DFT results

DySbI6 in C2 | r²SCAN+rVV10 | volume 42.0 Å³ per atom
Ba2Zn(BO3)2 in R-3m | r2SCAN | volume 12.5 Å³ per atom; vs measured: Ba2Zn(BO3)2 (Pca21): volume = 15.12 Å³/atom (diffraction)
AgIrCl6 in C2, at 300 K | r²SCAN+rVV10 | median speed (heat carriers along the worst direction) 0.94 km/s | median lifetime (heat carriers along the worst direction) 12 ps
Ca2NiF6 in P42/mnm | r²SCAN+U | quadrupole coupling size (Ni) 2.81 MHz | highest NQR line (Ni) 1.43 MHz
CaAu in Cmcm | r2SCAN | electron phonon coupling lambda 0.35 | three lowest branches share of lambda 43 % | superconducting temperature 0.00 K | superconducting temperature anisotropic 0.00 K | Sommerfeld coefficient with phonon enhancement 4.3 mJ/(K² mol of formula units) | states of both spins at Fermi level 0.68 per eV per atom
Mg7Se2Te5 in R3m | r²SCAN+D3(BJ)+SOC (remark: doubtful: it includes the strain energy of another functional's geometry) | formation energy -1.13 eV per atom
Cs2Os2OF10 in P2/c | r2SCAN | nearest neighbours (Os–O) 1.85 Å | nearest neighbours (Os–F) 1.90 Å | nearest neighbours (Cs–F) 2.97 Å
Sr2NiRhSn4 in Amm2 | r2SCAN | states at Fermi level with spin-orbit coupling 0.40 per eV per atom
Y5Rh4Pt in P4/mmm | r2SCAN | electrons per atom (filled shells, Y 4d) 2.0 | band centre from the Fermi level (filled shells, Y 4d) -2.66 eV | electrons per atom (filled shells, Rh 4d) 8.4 | band centre from the Fermi level (filled shells, Rh 4d) -2.47 eV | electrons per atom (filled shells, Pt 5d) 9.0 | band centre from the Fermi level (filled shells, Pt 5d) -3.69 eV
CaCo4Sn6 in I-42m, (001) surface, 4.6 Å film | r2SCAN | mean distance to the nearest neighbour 2.590 Å | distance between the film's outermost nuclei 4.092 Å | shortest distance between two atoms 2.430 Å
strontium selenite in P21/c, N-on-O substitution, site 4e at 0.35 -0.06 0.77, in the growth that favours it most | r²SCAN+rVV10 with HSE06 band edges (remark: further charges may be stable) | formation energy with Fermi level in mid gap 2.91 eV
MnInBr3 in Pnma | HSE06 | sizes of the largest moments within atomic spheres (Mn) 4.52 μB